Calculated properties

CdCl3K [Pnma] (at 300 kelvin) was studied in r²SCAN+rVV10, where its a-axis lattice thermal conductivity of a single 100 nm grain equals 0.64 W/(m·K), its κL along b in a single 100 nm grain equals 1.2 W/(m·K) and its intragranular κ_lat along the c axis (grain size 100 nm) equals 0.55 W/(m·K).

Within HISS, the (010) surface of AsBa2NZn [P2_1/m] (d_slab = 4.1 Å) is found to have a computed band gap Eg of 1.5 eV.

Within r²SCAN+SOC, MnPd2In [Fm-3m] (-0.75% biaxial strain in the (001) plane) is found to have a D(E) averaged from about 0.2 eV below to about 0.2 eV above EF of 0.418 states/eV per atom, a maximum local spin moment of 4.185 μ_B and a maximum magnitude of the site-projected orbital moment of 0.009 μ_B. As measured, unstrained MnPd2In (Fm-3m) has an ordered moment of 4.3 μB (powder, for Mn, neutron diffraction).

Within DFT-r2SCAN, Ge2Hf5Sb2 [Cmce] is found to have a DOS(EF) (with SOC) of 0.35 per eV per atom.

Within DFT-r2SCAN, La3O6Tb [R-3] (remark: 4f moments left out) is found to have a magnetic moment of 0.0 μ_B/atom.

The (110) surface of Ni3Se4Te2 [C2/m] (d_slab = 10.8 Å) was studied in DFT (LDA) (remark: doubtful: it includes the strain energy of another functional's geometry), where its γ_surf equals 1.0 J/m².

Within r²SCAN+rVV10 with HSE06 band edges, bcc Nb(110)/anti-PbCl2-type Cs2S(001) (remark: this method failed a lab check: a barrier's change between two metals on one substrate) is found to have a Schottky barrier to the conduction band of 0.704 eV and a Schottky barrier to the valence band of 2.51 eV.

Within DFT-r2SCAN, τ-AlMn is found to have a u_rms,∥c(Mn, 298 K) of 0.074 Å, a √⟨u_⊥c²⟩ of Mn at 298 K of 0.068 Å, a u_rms,∥c(Al, 298 K) of 0.078 Å and a √⟨u_⊥c²⟩ of Al at 298 K of 0.070 Å.

La6RhIr2Pd [R3] was studied in DFT-r2SCAN, where its DOS(EF) (with SOC) equals 0.67 per eV per atom.

In2AlS4 [I-4] (on the lattice of In2AlSe4) was studied in DFT-r2SCAN, where its mean nearest-neighbor separation equals 2.396 Å and its average distance from the S site to its 3 nearest neighbors equals 2.533 Å.

A C dopant on an O site (C(O)) in O12WY6 [R-3] (18f (0.04, 0.18, 0.89)) was studied in r²SCAN with HSE06 band edges (remark: further charges may be stable), where its emission bandwidth at 300 K for hole capture by a center of charge -2 equals 0.61 eV.

ClCsNO4Tc [P2_12_12_1] was studied in DFT-r2SCAN, where its heat of formation equals -0.8 eV atom⁻¹.

Within r²SCAN+U, Cr3(PO4)2 [P21/c] (at 600 K) is found to have a phonon frequency below which 50% of the heat is carried for a grain size of 100 nm of 79 cm⁻¹ and a phonon frequency below which 90% of the heat is carried for a grain size of 100 nm of 233 cm⁻¹.

Within r²SCAN+rVV10, C8H19N2O2PS2 [P-1] is found to have an electron density-of-states effective mass of 8.4 m₀, a NC (300 K) of 6.1e+20 cm^-3, a CB1–CB2 separation of 0.08 eV, a hole DOS effective mass of 17 m₀, an effective density of states for holes at T = 300 K of 1.7e+21 cm^-3 and an E(VB) − E(VB−1) of 0.07 eV.

non-crystalline Co-Fe-B (25 at.% Fe and 10 at.% B, balance Co) was studied in DFT-r2SCAN (remark: a learned potential made the glass; some cells are partly ordered), where its harmonic cV at 500 K equals 0.447 kJ/(kg K) and its harmonic cV at 600 K equals 0.453 kJ/(kg K).

Rb2Te3 [Pnma] (temperature: 600, bands: hse06, carriers: electrons, doping: 19) was studied in perturbation theory (r²SCAN), where its electronic contribution to the dielectric constant as entered in AMSET equals 7.0.

Within DFT-r2SCAN, RhV6W [Cmmm] is found to have a bulk modulus B of 227 GPa.

MgAg5Sn [C2/c] was studied in DFT-r2SCAN, where its resistivity–mean free path product along the worst axis equals 17.2 ×10⁻¹⁶ Ω m².

Within r²SCAN+SOC, a Si dopant on a Sb site (Si(Sb)) (next to 1 Au, 2 Pt and 1 Sb) in AuPt3Sb8 [R-3] (1/16 substitution) is found to have a D(E) averaged from about 0.4 eV below to about 0.4 eV above EF of 0.231 states/eV per atom.

Within r²SCAN+rVV10, half-Heusler LiMgSb [F-43m] is found to have a modulus of elasticity in shear of 30 GPa and a Young's modulus of elasticity of 72 GPa.

K2TlCrBr6 [P21/c] was studied in r²SCAN+U+rVV10, where its DOS-weighted average of E − E_VBM over occupied Cr 3d states equals -2.36 eV, its 4p orbital population per Br atom (occupied states) equals 5.5 and its DOS-weighted average of E − E_VBM over occupied Br 4p states equals -1.73 eV.

Within DFT-r2SCAN, Au6MnPt2 [C2/m] is found to have a principal EFG component Vzz at the Mn site of 1.85 ×10²¹ V/m², a ηQ(Mn) of 0.31, a modulus of the manganese nuclear quadrupole coupling e²Qq/h of 14.7 MHz and a frequency of the uppermost Mn NQR line of 4.34 MHz.

In6S7 [P2_1/m] (at 300 kelvin) was studied in DFT-r2SCAN, where its phonon thermal conductivity equals 0.68 W/(m·K), its phonon thermal conductivity of the isotopically pure crystal equals 0.68 W/(m·K), its κL at 100 nm grain size equals 0.64 W/(m·K), its lattice thermal diffusivity αL equals 0.41 mm²/s, its constant-volume heat capacity equals 1.66 MJ/(m³ K) and its specific-heat-weighted anharmonic phonon linewidth in percent of frequency equals 6.0.

Within DFT-r2SCAN, Cu8In3Zn [R3m] is found to have a mean Bader charge on copper atoms of -0.20 e, a mean Bader charge on zinc atoms of 0.31 e and a mean Bader charge on indium atoms of 0.43 e.

Within DFT-r2SCAN, CaF6Te [C2/m] is found to have a principal EFG component Vzz at the Ca site of 0.058 ×10²¹ V/m², a ηQ(Ca) of 0.86, a modulus of the calcium nuclear quadrupole coupling e²Qq/h of 0.057 MHz, a frequency of the uppermost Ca NQR line of 0.011 MHz, a principal EFG component Vzz at the Te site of 0.24 ×10²¹ V/m² and a ηQ(Te) of 0.57.

Within r²SCAN shifted to the HSE06 gap, Ag2F8Si [C2/m] is found to have a real part of the refractive index for E ∥ b at 589 nm of 1.66, a principal refractive index at 589 nm (28° from a) of 1.89 and a refractive index (589 nm, 26° from c) of 2.11.

Within DFT-r2SCAN, Mg4RhIrSn2 [P-6m2] is found to have an interband part of Im ε(ω) at a photon energy of 3 eV of 7.8 and an interband part of Im ε(ω) at a photon energy of 5 eV of 7.7.

Within r²SCAN with HSE06 band edges, antisite Bi on the Ba sublattice (Bi(Ba)) in rhombohedral double perovskite Ba2BiO6Sb (in the growth regime where the defect forms most readily) (remark: further charges may be stable) is found to have an E_form at the VBM (q = 0) of 1.42 eV.

Within DFT-r2SCAN, NiRhScY [F-43m] is found to have a heat of formation of -0.6 eV atom⁻¹.

Within DFT-r2SCAN, Cu2Ga3La [P6/mmm] (biaxial ε∥ = +1.6%, (10-10) plane) is found to have a D(E) averaged from about 0.2 eV below to about 0.2 eV above EF of 0.281 states/eV per atom, a total energy per atom referenced to zero strain of 4.960 meV/atom and an average in-plane normal stress (+ tensile, − compressive) of 2.788 GPa.

V2Au3Zn [P4/mmm] was studied in PBEsol+DMFT, where its largest lasting magnetic moment of any d shell in the paramagnetic regime equals 2.143 μ_B and its largest instantaneous d-shell magnetic moment equals 2.731 μ_B.

Within rev-vdW-DF2, neutral antisite Pt on the Si sublattice (Pt(Si)) (9-fold site) in NiPt2Si4 [R-3m] (28-site supercell, all Δμ = 0 relative to the elemental phases) (remark: doubtful: it includes the strain energy of another functional's geometry) is found to have an energy of formation of 0.4 eV.